First-principles data

IrCu8 [I4/mmm]
functional: DFT-r2SCAN
unscreened free-electron (Drude) plasma energy: 5.58 eV
lowest unscreened intraband plasma energy over electric-field directions: 5.36 eV
plasmonic figure of merit −ε′/ε″ at 633 nm: 0.53
total solar absorptance of an opaque surface: 33 %
luminous transmittance T_lum for a 10 nm thin film: 23 %
hyperbolic bandwidth: 0.00 eV

ScHfNi [Pnma]
functional: DFT-r2SCAN
unscreened free-electron (Drude) plasma energy: 2.36 eV
lowest unscreened intraband plasma energy over electric-field directions: 2.09 eV
lowest plasmon excitation energy: 14.79 eV
total solar absorptance of an opaque surface: 49 %
luminous transmittance T_lum for a 10 nm thin film: 28 %
hyperbolic bandwidth: 0.00 eV

TaNiRhIr [Pmmm]
functional: DFT-r2SCAN
unscreened free-electron (Drude) plasma energy: 4.13 eV
lowest unscreened intraband plasma energy over electric-field directions: 3.59 eV
lowest plasmon excitation energy: 9.53 eV
total solar absorptance of an opaque surface: 41 %
luminous transmittance T_lum for a 10 nm thin film: 9 %
hyperbolic bandwidth: 0.00 eV

Ti₂ReZn [P4/mmm, tetragonal]
functional: DFT-r2SCAN
unscreened free-electron (Drude) plasma energy: 3.71 eV
lowest unscreened intraband plasma energy over electric-field directions: 3.63 eV
lowest plasmon excitation energy: 15.68 eV
total solar absorptance of an opaque surface: 47 %
luminous transmittance T_lum for a 10 nm thin film: 21 %
hyperbolic bandwidth: 0.00 eV

BaPt₂In₅ [Immm, orthorhombic]
functional: DFT-r2SCAN
unscreened free-electron (Drude) plasma energy: 4.53 eV
lowest unscreened intraband plasma energy over electric-field directions: 3.93 eV
lowest plasmon excitation energy: 11.59 eV
plasmonic figure of merit −ε′/ε″ at 633 nm: 0.55
total solar absorptance of an opaque surface: 37 %
luminous transmittance T_lum for a 10 nm thin film: 25 %

Mg₅Pd₆In [Immm, orthorhombic]
functional: DFT-r2SCAN
unscreened free-electron (Drude) plasma energy: 6.64 eV
lowest unscreened intraband plasma energy over electric-field directions: 6.15 eV
lowest plasmon excitation energy: 12.29 eV
plasmonic figure of merit −ε′/ε″ at 633 nm: 1.4
total solar absorptance of an opaque surface: 24 %
luminous transmittance T_lum for a 10 nm thin film: 48 %

LaMgPt4 [F-43m]
functional: DFT-r2SCAN
unscreened free-electron (Drude) plasma energy: 4.37 eV
lowest plasmon excitation energy: 12.54 eV
total solar absorptance of an opaque surface: 41 %
luminous transmittance T_lum for a 10 nm thin film: 24 %
interband ε_2 averaged over 800–2500 nm: 38

tantalum disulphide [P6₃/mmc, hexagonal]
functional: r²SCAN+rVV10
unscreened free-electron (Drude) plasma energy: 2.14 eV
lowest unscreened intraband plasma energy over electric-field directions: 0.85 eV
lowest plasmon excitation energy: 0.82 eV
interband absorption onset energy: 1.57 eV
width of the transparency window above the plasmon: 0.76 eV
total solar absorptance of an opaque surface: 73 %
measured: plasma energy 2.98 eV (roughly, in the basal plane, from the integrated optical conductivity, on a single crystal)

Sr₂La₄Bi₃N₂ [I4/mmm, tetragonal]
functional: r²SCAN+rVV10
unscreened free-electron (Drude) plasma energy: 1.78 eV
lowest unscreened intraband plasma energy over electric-field directions: 0.45 eV
lowest plasmon excitation energy: 0.70 eV
width of the transparency window above the plasmon: 0.38 eV
total solar absorptance of an opaque surface: 66 %
luminous transmittance T_lum for a 10 nm thin film: 46 %

Ca2Mg6Sn3 [P-62m]
functional: DFT-r2SCAN
unscreened free-electron (Drude) plasma energy: 2.60 eV
lowest unscreened intraband plasma energy over electric-field directions: 2.07 eV
lowest plasmon excitation energy: 11.88 eV
total solar absorptance of an opaque surface: 46 %
luminous transmittance T_lum for a 10 nm thin film: 17 %
hyperbolic bandwidth: 0.00 eV

La₃CoIn [R3̄c, rhombohedral]
functional: DFT-r2SCAN
unscreened free-electron (Drude) plasma energy: 3.71 eV
lowest plasmon excitation energy: 10.41 eV
total solar absorptance of an opaque surface: 42 %
luminous transmittance T_lum for a 10 nm thin film: 25 %
hyperbolic bandwidth: 0.00 eV
interband ε_2 averaged over 800–2500 nm: 36

La2Ir4SnAs3 [P-4m2]
functional: DFT-r2SCAN
unscreened free-electron (Drude) plasma energy: 3.57 eV
lowest unscreened intraband plasma energy over electric-field directions: 3.50 eV
lowest plasmon excitation energy: 16.03 eV
total solar absorptance of an opaque surface: 50 %
luminous transmittance T_lum for a 10 nm thin film: 30 %
hyperbolic bandwidth: 0.00 eV

TiMo [Pmmn, orthorhombic]
functional: DFT-r2SCAN
unscreened free-electron (Drude) plasma energy: 4.79 eV
lowest unscreened intraband plasma energy over electric-field directions: 2.87 eV
lowest plasmon excitation energy: 10.28 eV
plasmonic figure of merit −ε′/ε″ at 633 nm: 0.09
total solar absorptance of an opaque surface: 36 %
luminous transmittance T_lum for a 10 nm thin film: 16 %

Ca2CuGe6 [Amm2]
functional: DFT-r2SCAN
unscreened free-electron (Drude) plasma energy: 5.09 eV
lowest unscreened intraband plasma energy over electric-field directions: 1.58 eV
lowest plasmon excitation energy: 15.00 eV
plasmonic figure of merit −ε′/ε″ at 633 nm: 0.24
total solar absorptance of an opaque surface: 35 %

Y₃Al₂Si₄ [C2/m, monoclinic]
functional: DFT-r2SCAN
unscreened free-electron (Drude) plasma energy: 4.08 eV
lowest unscreened intraband plasma energy over electric-field directions: 3.42 eV
lowest plasmon excitation energy: 15.29 eV
plasmonic figure of merit −ε′/ε″ at 633 nm: 0.32
total solar absorptance of an opaque surface: 38 %
luminous transmittance T_lum for a 10 nm thin film: 23 %

YZrRh [P-62m]
functional: DFT-r2SCAN
unscreened free-electron (Drude) plasma energy: 3.15 eV
lowest unscreened intraband plasma energy over electric-field directions: 2.71 eV
lowest plasmon excitation energy: 8.45 eV
plasmonic figure of merit −ε′/ε″ at 633 nm: 0.01
total solar absorptance of an opaque surface: 47 %
luminous transmittance T_lum for a 10 nm thin film: 33 %

Pd₃Bi₄ [C2/m, monoclinic]
functional: DFT-r2SCAN
unscreened free-electron (Drude) plasma energy: 4.99 eV
lowest unscreened intraband plasma energy over electric-field directions: 4.33 eV
lowest plasmon excitation energy: 12.95 eV
plasmonic figure of merit −ε′/ε″ at 633 nm: 0.53
total solar absorptance of an opaque surface: 32 %
luminous transmittance T_lum for a 10 nm thin film: 20 %

Sr₂FeO₃S [P4/nmm, tetragonal]
functional: DFT-r2SCAN
unscreened free-electron (Drude) plasma energy: 2.25 eV
lowest unscreened intraband plasma energy over electric-field directions: 0.47 eV
lowest plasmon excitation energy: 11.88 eV
total solar absorptance of an opaque surface: 72 %
luminous transmittance T_lum for a 10 nm thin film: 59 %
hyperbolic bandwidth: 0.14 eV

TaV₃Ga₂C₂ [P3m1, trigonal]
functional: DFT-r2SCAN
unscreened free-electron (Drude) plasma energy: 3.86 eV
lowest unscreened intraband plasma energy over electric-field directions: 2.45 eV
lowest plasmon excitation energy: 20.54 eV
total solar absorptance of an opaque surface: 47 %
luminous transmittance T_lum for a 10 nm thin film: 22 %
hyperbolic bandwidth: 0.00 eV

Pt2ZnAl2 [P-3m1]
functional: DFT-r2SCAN
unscreened free-electron (Drude) plasma energy: 6.61 eV
lowest unscreened intraband plasma energy over electric-field directions: 5.48 eV
lowest plasmon excitation energy: 17.42 eV
plasmonic figure of merit −ε′/ε″ at 633 nm: 0.15
total solar absorptance of an opaque surface: 38 %
luminous transmittance T_lum for a 10 nm thin film: 33 %

Hf₂MnSi₂ [P4/mbm, tetragonal]
functional: DFT-r2SCAN
unscreened free-electron (Drude) plasma energy: 3.00 eV
lowest unscreened intraband plasma energy over electric-field directions: 2.65 eV
lowest plasmon excitation energy: 18.88 eV
total solar absorptance of an opaque surface: 48 %
luminous transmittance T_lum for a 10 nm thin film: 27 %
hyperbolic bandwidth: 0.00 eV

Sc₂ZnC [P6₃/mmc, hexagonal]
functional: DFT-r2SCAN
unscreened free-electron (Drude) plasma energy: 3.14 eV
lowest unscreened intraband plasma energy over electric-field directions: 1.15 eV
lowest plasmon excitation energy: 12.28 eV
total solar absorptance of an opaque surface: 48 %
luminous transmittance T_lum for a 10 nm thin film: 34 %
hyperbolic bandwidth: 0.01 eV

Pt₂B [Pnma, orthorhombic]
functional: DFT-r2SCAN
unscreened free-electron (Drude) plasma energy: 5.65 eV
lowest unscreened intraband plasma energy over electric-field directions: 4.77 eV
lowest plasmon excitation energy: 14.64 eV
total solar absorptance of an opaque surface: 43 %
luminous transmittance T_lum for a 10 nm thin film: 26 %
hyperbolic bandwidth: 0.00 eV

Hf₆NiRh₅ [Immm, orthorhombic]
functional: DFT-r2SCAN
unscreened free-electron (Drude) plasma energy: 4.62 eV
lowest unscreened intraband plasma energy over electric-field directions: 3.80 eV
lowest plasmon excitation energy: 12.37 eV
plasmonic figure of merit −ε′/ε″ at 633 nm: 0.45
total solar absorptance of an opaque surface: 39 %
luminous transmittance T_lum for a 10 nm thin film: 45 %

Hf₂WGa₂ [P4/mbm, tetragonal]
functional: DFT-r2SCAN
unscreened free-electron (Drude) plasma energy: 4.27 eV
lowest unscreened intraband plasma energy over electric-field directions: 3.92 eV
lowest plasmon excitation energy: 18.44 eV
total solar absorptance of an opaque surface: 49 %
luminous transmittance T_lum for a 10 nm thin film: 31 %
hyperbolic bandwidth: 0.00 eV

Sr2Au4SnSi3 [P-4m2]
functional: DFT-r2SCAN
unscreened free-electron (Drude) plasma energy: 5.37 eV
lowest unscreened intraband plasma energy over electric-field directions: 4.94 eV
lowest plasmon excitation energy: 12.98 eV
plasmonic figure of merit −ε′/ε″ at 633 nm: 0.33
total solar absorptance of an opaque surface: 38 %
luminous transmittance T_lum for a 10 nm thin film: 37 %

Sc₂RhGa₃ [P6₃/mmc, hexagonal]
functional: DFT-r2SCAN
unscreened free-electron (Drude) plasma energy: 2.00 eV
lowest unscreened intraband plasma energy over electric-field directions: 1.55 eV
lowest plasmon excitation energy: 16.23 eV
total solar absorptance of an opaque surface: 46 %
luminous transmittance T_lum for a 10 nm thin film: 23 %
hyperbolic bandwidth: 0.00 eV

Ti₂W₂Rh [I4/mmm, tetragonal]
functional: DFT-r2SCAN
unscreened free-electron (Drude) plasma energy: 3.97 eV
lowest unscreened intraband plasma energy over electric-field directions: 2.42 eV
lowest plasmon excitation energy: 14.02 eV
total solar absorptance of an opaque surface: 38 %
luminous transmittance T_lum for a 10 nm thin film: 15 %
hyperbolic bandwidth: 0.00 eV

ScZnGa₂ [P4/mmm, tetragonal]
functional: DFT-r2SCAN
unscreened free-electron (Drude) plasma energy: 5.94 eV
lowest unscreened intraband plasma energy over electric-field directions: 5.84 eV
lowest plasmon excitation energy: 14.39 eV
total solar absorptance of an opaque surface: 37 %
luminous transmittance T_lum for a 10 nm thin film: 10 %
hyperbolic bandwidth: 0.00 eV

YRh6As4 [P-6m2]
functional: DFT-r2SCAN
unscreened free-electron (Drude) plasma energy: 2.64 eV
lowest unscreened intraband plasma energy over electric-field directions: 2.55 eV
lowest plasmon excitation energy: 20.70 eV
total solar absorptance of an opaque surface: 49 %
luminous transmittance T_lum for a 10 nm thin film: 19 %
hyperbolic bandwidth: 0.00 eV

Sr2Sn3Ge [Imm2]
functional: DFT-r2SCAN
unscreened free-electron (Drude) plasma energy: 4.71 eV
lowest unscreened intraband plasma energy over electric-field directions: 3.66 eV
lowest plasmon excitation energy: 11.49 eV
total solar absorptance of an opaque surface: 47 %
luminous transmittance T_lum for a 10 nm thin film: 29 %
hyperbolic bandwidth: 0.61 eV

AgZn₆Ga₂ [Immm, orthorhombic]
functional: DFT-r2SCAN
unscreened free-electron (Drude) plasma energy: 6.57 eV
lowest unscreened intraband plasma energy over electric-field directions: 5.93 eV
lowest plasmon excitation energy: 12.86 eV
plasmonic figure of merit −ε′/ε″ at 633 nm: 0.32
total solar absorptance of an opaque surface: 27 %
luminous transmittance T_lum for a 10 nm thin film: 10 %